formula	space group	system	theory	remark	result	experiment
Y2Mn5Co12	R-3m	-	r2SCAN meta-GGA	-	DOS(EF) 0.42 per eV per atom	-
rhombohedral AuIn2Te	R-3m	-	r2SCAN+rVV10	-	Au 5d partial density of states at the Fermi level per eV per Au atom 0.072; In 5s partial density of states at the Fermi level per eV per In atom 0.21; In 5p partial density of states at the Fermi level per eV per In atom 0.22; Te 5s partial density of states at the Fermi level per eV per Te atom 0.028; Te 5p partial density of states at the Fermi level per eV per Te atom 0.36	-
cubic Hf3GeO8	P-43m	Cr_Hf	HSE06 hybrid DFT	-	E(2+/+) - E_VBM 0.52 eV; E_CBM - E(2+/+) 5.58 eV; E(+/0) - E_VBM 1.20 eV; E_CBM - E(+/0) 4.91 eV; E(0/-) - E_VBM 1.79 eV; E_CBM - E(0/-) 4.32 eV	-
orthorhombic YRuAl4	Pmma	99Ru nuclear gamma resonance (NGR) spectrum	r2SCAN meta-GGA	-	Ru IS vs. Ru metal -0.20 mm/s; quadrupole coupling eQV_zz at the Ru site -0.19 mm/s; electric field gradient Vzz at Ru -2.45 ×10²¹ V/m²; Ru-site field-gradient asymmetry parameter 0.15	-
tetragonal B2AsP	I-42d	mobile holes (h⁺)	r2SCAN+SOC	-	(PF/τ)_max (300 K, abs(S) ≥ 100 μV/K) 11 ×10¹⁰ W/(m K² s)	-
hexagonal PbTaSe2	P-6m2	-	r2SCAN meta-GGA	-	a-axis lattice constant 3.469 Å; lattice parameter c 9.409 Å	a = 3.447, c = 9.353 Å (295 K, powder X-ray diffraction)
TiIr3(110) [Pm-3m] deposited on LaAlO3(110) [Pm-3m]	-	-	r2SCAN+rVV10	-	shortest interfacial contact distance 1.87 Å; interface dipole 0.40 eV	-
orthorhombic Ca3Al	Cmcm	-	r2SCAN meta-GGA	-	saturation magnetisation μ_0M_s 0.018 T; spin polarization at EF -36 %	-
SrF2(111) [Fm-3m] deposited on PtS(100) [P42/mmc]	-	-	r2SCAN+rVV10	-	interfacial work of separation 0.588 J/m²; shortest interfacial contact distance 2.15 Å; interface dipole -1.10 eV	-
hexagonal YPt2In3	P6/mmm	-	r2SCAN meta-GGA	-	elastic stiffness C11 144 GPa; elastic stiffness C12 76.0 GPa; elastic stiffness C13 94.6 GPa; elastic stiffness C33 228 GPa; elastic stiffness C44 53.0 GPa	-
rock-salt HfN	Fm-3m	-	r2SCAN meta-GGA	-	atomic volume 11.6 A^3/atom	volume = 11.53 Å³/atom (diffraction)
cubic Zr9Co7In14	Fm-3m	-	r2SCAN meta-GGA	-	first-neighbor distance r(Zr–Co) 2.64 Å; first-neighbor distance r(Co–In) 2.67 Å; first-neighbor distance r(Zr–In) 2.97 Å	-
orthorhombic AgH2OCl	Pmma	-	WC	-	atomic volume 13.4 A^3/atom	-
triclinic YTaON2	P1	-	r2SCAN meta-GGA	-	mean Bader atomic volume of yttrium 12.6 Å^3; mean Bader atomic volume of tantalum 9.6 Å^3; mean Bader atomic volume of oxygen 12.5 Å^3; mean Bader atomic volume of nitrogen 13.6 Å^3	-
hexagonal TiGe2	P6222	-	r2SCAN meta-GGA	-	average linear thermal expansion coefficient at 1000 K 13.8 ppm/K	-
tetragonal NiRuIr2	P4/mmm	-	r2SCAN meta-GGA	-	electric field gradient Vzz at Ni 1.50 ×10²¹ V/m²; Ni-site field-gradient asymmetry parameter 0.00; Ni quadrupolar coupling constant CQ (absolute value) 5.87 MHz; highest Ni NQR frequency 2.93 MHz; electric field gradient Vzz at Ru -1.41 ×10²¹ V/m²; Ru-site field-gradient asymmetry parameter 0.00	-
orthorhombic Pb4SnSe2Te3	Imm2	+4.5% (010) biaxial strain	HSE06 hybrid DFT	-	calculated energy band gap 0.98 eV	-
orthorhombic Fr2ZnTe2	Ibam	-	r2SCAN meta-GGA	without LO-TO splitting	highest phonon wavenumber at q = 0 (without LO–TO splitting) 176 1/cm	-
Pd3Ti/ZrO2	-	-	r2SCAN with HSE06 band edges	a learned potential made the glass; doubtful	Schottky barrier to the valence band 3.676 eV	-
trigonal SrMg2S3	P-3m1	temperature: 600 K	r2SCAN meta-GGA	-	upper cut-off frequency enclosing 50% of the integrated spectral thermal conductivity κ(ω) 88 1/cm; upper cut-off frequency enclosing 90% of the integrated spectral thermal conductivity κ(ω) 228 1/cm	-
monoclinic KBrCl	C2/m	-	r2SCAN+rVV10 shifted to the HSE06 gap	-	calculated onset–gap separation (E_onset − E_gap) 0.14 eV; direct absorption onset at α = 10 μm⁻¹ 3.80 eV; α_direct at λ = 589 nm 0.00 per μm	-
triclinic Tl5Cu4Sc10S20	P-1	(001) facet	r2SCAN+rVV10	-	specific surface energy 0.54 J/m²	-
triclinic TlNiInI6	P-1	-	r2SCAN+U	-	formation energy from the elements -0.54 eV per atom	-
MnNi2	I41/amd	(001) surface	r2SCAN meta-GGA	-	electron work function 4.52 eV	-
tetragonal Ag2CdO4	I41/amd	-	HSE06 hybrid DFT	-	calculated smallest valence-to-conduction band separation at the same k-point 2.27 eV; calculated band-gap energy (incl. SOC) 1.99 eV	-
CaLaPdSn2	C2/m	-	r2SCAN meta-GGA	-	formation energy from the elements -0.90 eV per atom	-
V2B3 on SiGe(110)	-	-	r2SCAN with HSE06 band edges	this method failed its lab check	Schottky barrier to the conduction band 0.67 eV; Schottky barrier to the valence band 0.37 eV	-
a-SiMgPO$_{x}$ (Si:Mg:P = 58:21:21)	-	-	r2SCAN+rVV10	a learned potential made the glass	harmonic lattice specific heat CV at 100 K 0.275 J/(g K); harmonic lattice specific heat CV at 150 K 0.431 J/(g K); harmonic lattice specific heat CV at 200 K 0.561 J/(g K); harmonic lattice specific heat CV at 250 K 0.668 J/(g K); harmonic lattice specific heat CV at room temperature 0.757 J/(g K); harmonic lattice specific heat CV at 400 K 0.891 J/(g K)	-
tetragonal Sr2Ni4ZnGe3	P-4m2	-	r2SCAN meta-GGA	-	ε2^inter(3 eV) 7.0; ε2^inter(5 eV) 5.8	-
Pt3Sn(111) in contact with SrSnO3(001)	-	-	r2SCAN+rVV10	this method failed a lab check: a work of adhesion's change between two substrates	interfacial work of separation 1.43 J/m²; metal–substrate work of adhesion Wa (not exceeding 2σ_metal) 1.43 J/m²; contact angle (CA) 99 deg	-
rhombohedral CsK(ClO4)2	R-3m	-	r2SCAN meta-GGA	-	bulk modulus B 16 GPa	-
tetragonal LaTiN2	P4/nmm	double counting: following, bands: pbesol, kelvin: 600	PBEsol+DMFT at 600 K, paramagnetic	-	charge gap of the paramagnetic DMFT solution 0.0 eV; mass enhancement m*/m from DFT+DMFT 1.05; DMFT Sommerfeld coefficient Cel/T per formula unit 2.8 mJ/(mol K²); largest screened local moment along one axis from paramagnetic DMFT 0.04 μB; max. local √⟨m_z²⟩ (DMFT) 1.35 μB	-